Computed values

| crystal | symmetry | system | theory | remark | result | lab value |
|---|---|---|---|---|---|---|
| CuGaTeS | Cc | F on Te's site, in the growth that favours it most | r2SCAN with HSE06 band edges | - | defect formation energy with E$_{F}$ halfway between the VBM and CBM 1.68 eV | - |
| NbCo5 | F-43m | - | DFT (r2SCAN) | - | absorptive part of the interband relative permittivity at 3 eV 22; absorptive part of the interband relative permittivity at 5 eV 8.6 | - |
| HgZn$_{4}$Se$_{2}$Te$_{3}$ | #160 | - | SevenNet-0 (machine-learned potential) | - | cell volume per atom 28.3 A^3/atom | - |
| Cu$_{2}$InAlS$_{4}$ | #121 | - | GW (G₀W₀@r2SCAN) | - | quasiparticle renormalization factor Z at the VBM 0.71; renormalisation factor Z at the conduction-band minimum 0.79 | - |
| Mn$_{4}$Co$_{3}$Pt | #47 | - | r2SCAN+SOC | - | μ$_{orb}$ of Pt (spins ∥ b) 0.030 μ_B | - |
| BaV$_{6}$O$_{11}$ | #194 | - | r2SCAN+D3 | - | incompressibility 208 GPa | - |
| YTe2 | Immm | - | r2SCAN+rVV10 | - | Drude plasma frequency 3.86 eV; root-mean-square Fermi velocity 7.45 ×10⁵ m/s; interconnect figure of merit ρλ 30.6 ×10⁻¹⁶ Ω m²; ħω_p,min 0.85 eV; maximum plasma energy ħω_p 6.29 eV; ρλ along the most favorable axis 14.0 ×10⁻¹⁶ Ω m² | - |
| Mg$_{4}$CdZnO$_{6}$ | #10 | - | DFT (r2SCAN) | - | E$_{f}$ -2.40 eV/atom | - |
| Zr$_{2}$FeZn | #123 | - | DFT (r2SCAN) | - | Zr–Fe nearest-neighbor distance 2.79 angstrom; Zr–Zn nearest-neighbor distance 2.89 angstrom | - |
| epsilon-niobium nitride | - | - | DFT (r2SCAN) | - | E$_{f}$ -1.09 eV/atom | NbN (phase not stated): formation enthalpy = -59 kcal/mol (298 K) |
| NbV$_{2}$S | #63 | - | DFT (r2SCAN) | - | cell volume per atom 13.7 A^3/atom | - |
| Cu$_{2}$ZnSiSe$_{4}$ (copper zinc silicon selenide) | #31 | Al atom occupying a Zn lattice site, in the growth that favours it most | r2SCAN with HSE06 band edges | - | ΔE$_{f}$(q = +1) with the Fermi energy at the VBM 0.04 eV; ΔE$_{f}$(q = 0) with the Fermi energy at the VBM 1.69 eV; ΔE$_{f}$(q = -1) with the Fermi energy at the VBM 3.79 eV | - |
| Ni$_{6}$RhPt$_{5}$ | #71 | - | DFT (r2SCAN) | - | magnetic moment per atom 0.68 μB/atom | - |
| LiTiRhSi | F-43m | - | DFT (LDA) | - | hole conductivity effective mass (directional harmonic mean) 1.092 m0; VRH shear modulus G 95.80 GPa; Hill Young's modulus E$_{H}$ 243.6 GPa; elastic constant C$_{11}$ 252.7 GPa; elastic constant C$_{12}$ 139.9 GPa | - |
| Cs2Pa2Se5 | Cmce | - | r2SCAN+rVV10 | - | V$_{zz}$(Cs) -8.89 ×10²¹ V/m²; cesium electric field gradient (EFG) asymmetry parameter 0.49; Cs quadrupolar coupling magnitude 0.738 MHz; frequency of the uppermost Cs NQR line 0.154 MHz | - |
| K$_{2}$CrO$_{4}$ (potassium chromate) | #62 | - | hybrid DFT (HSE06) | - | cell volume per atom 17.2 A^3/atom | volume = 16.84 Å³/atom (diffraction) |
| NaCoNbSe$_{3}$ | #11 | - | DFT (r2SCAN) | - | electron DOS effective mass 2.1 m0; effective conduction band density of states (300 K) 7.4e+19 cm^-3; ΔE to next CB (same spin) 0.07 eV; effective mass (holes) 2.4 m0; density of states effective mass of holes 4.8 m0; effective density of states in the valence band at room temperature 2.6e+20 cm^-3 | - |
| MgNiAl$_{4}$O$_{8}$ | #160 | - | r2SCAN+U | - | Bader volume averaged over Mg sites 4.8 Å^3; Bader volume averaged over Ni sites 8.2 Å^3; Bader volume averaged over Al sites 3.4 Å^3; Bader volume averaged over O sites 13.1 Å^3 | - |
| MgVRh$_{2}$ | #123 | - | DFT (r2SCAN) | - | electron occupation of the 3d subshell per vanadium atom 3.7; centroid of the occupied V 3d PDOS (E$_{F}$ = 0) -2.51 eV; electron occupation of the 4d subshell per rhodium atom 8.5; centroid of the occupied Rh 4d PDOS (E$_{F}$ = 0) -3.07 eV | - |
| HgCd$_{7}$Te$_{8}$ | #216 | - | DFT (r2SCAN) | - | dE_g/dT at room temperature -0.21 meV/K; energy gap shift due to zero-point motion -42 meV; E$_{g}$(300 K) − E$_{g}$(static lattice) -88 meV; E$_{g}$(300 K) − E$_{g}$(0 K) -46 meV; average electronic permittivity ε$_{el}$ 8.10 | - |
| Fe$_{3}$CoP$_{2}$ | #26 | - | DFT (r2SCAN) | - | Co magnetic moment 1.33 μ_B | - |
| YRhPt | Imma | - | DFT (PBEsol) | without LO-TO splitting | ω$_{max}$(Γ) 265 cm^-1 | - |
| CuSn2Sb3 | Cc | 121Sb Mössbauer spectrum | r2SCAN+rVV10 | - | average isomer shift relative to InSb -0.53 mm/s | - |
| rhombohedral tungsten disulfide | - | +1.2% shear strain between [11-20] and [1-100] | DFT (LDA) | - | elastic strain energy 0.790 meV/atom; shear stress 1.250 GPa | - |
| Sc$_{6}$AsS$_{4}$ | #63 | (001) surface plane, half a plane of Sc termination above S and Sc | DFT (r2SCAN) | - | isotropic part of the surface stress tensor (positive for tension) -0.1 N/m | - |
| MnVP2O7 | C2 | - | r2SCAN+U | - | elastic stiffness constant C$_{44}$ 92.0 GPa; elastic stiffness constant C$_{55}$ 74.0 GPa; elastic stiffness constant C$_{66}$ 40.9 GPa; elastic stiffness constant C$_{15}$ -10.1 GPa; elastic stiffness constant C$_{25}$ 31.0 GPa; elastic stiffness constant C$_{35}$ 15.3 GPa | - |
| MnGe (manganese monogermanide) | #194 | - | DFT (r2SCAN) | - | absorptive part of the interband relative permittivity at 3 eV 11; absorptive part of the interband relative permittivity at 5 eV 9.1 | - |
| Na$_{2}$LuBiTe$_{4}$ | #13 | - | r2SCAN+rVV10 | - | magnetic moment per atom 0.00 μB/atom | - |
| TiO$_{2}$(100) (P4$_{2}$/mnm) covered by rhombohedral ScBO$_{3}$(10-14) | - | - | r2SCAN+rVV10 with HSE06 band edges | - | VBO (ScBO$_{3}$ relative to TiO$_{2}$) -0.22 eV; CBO (ScBO$_{3}$ relative to TiO$_{2}$) 2.72 eV | - |
| Ra$_{2}$GeO$_{4}$ | #64 | - | hybrid DFT (HSE06) | - | computed electronic band gap 4.83 eV | - |
| spinel cadmium indate | #227 | - | DFT (PBEsol) | - | n$_{e}$ − n$_{o}$ 0.000 | - |
| RhCu$_{11}$ | #12 | - | DFT (r2SCAN) | - | θ$_{D}$ from the mean sound velocity 360.6 K | - |